Computed values

Cu2O (Pn-3m), +1.5% uniaxial strain along [111] by rigid-ion Morse (force field) -> lowest zone-centre optic mode frequency (negative when imaginary) -29.87 cm-1
fluorite cadmium difluoride (No. 225) by PBE -> mean atomic volume 13.7 A^3/atom; vs measured: volume 13.03 Å³/atom (diffraction)
InAgLi₂ (No. 216) by LDA -> mean atomic volume 16.3 A^3/atom; vs measured: volume 17.74 Å³/atom (diffraction)
Pa₃As₄ (No. 220) by r2SCAN -> formation energy per atom -1.18 eV per atom
Au₃Rb₃Sb₂ (No. 166) by r2SCAN -> mass density 6.73 g cm⁻³, cohesive energy Ec 2.75 eV per atom
TiMoSiC (P63mc) by PBEsol -> lowest zone-centre optic mode frequency (negative when imaginary) 110.7 cm-1, ab-plane electron-phonon resistivity at 300 K 29.91 μΩ·cm, phonon-limited electrical resistivity ρc at 300 K 26.25 μΩ·cm, total EPC strength λ 0.422, conduction-electron mean free path at 300 K 6.018 nm
ilmenite-type TiSnO3 (R-3) by r²SCAN+rVV10 -> mean atomic volume 15.2 A^3/atom
AlNaBrCl₃ (No. 8) by r²SCAN, of the electrons alone, at long wavelengths -> refractive index anisotropy (Δn) 0.034, real part of the refractive index 1.608
tetragonal magnesium dihydride, uniaxial strain ε = +0.5% along [110] by GW (G₀W₀@PBE) -> theoretical Eg (direct) 6.694 eV
NbHf₃O₈ (No. 38) by PBE -> mean atomic volume 11.1 A^3/atom
dibarium ferrite (No. 5) by r²SCAN+rVV10 -> maximum altermagnetic spin splitting 0.24 eV, average AM spin splitting 0.063 eV, energy of the lowest non-altermagnetic order relative to the lowest altermagnetic order 3.4 meV per magnetic atom
Pd₂Y₂Sm (No. 148) by r2SCAN (remark: 4f moments left out) -> net spin moment 0.00 Bohr magnetons per atom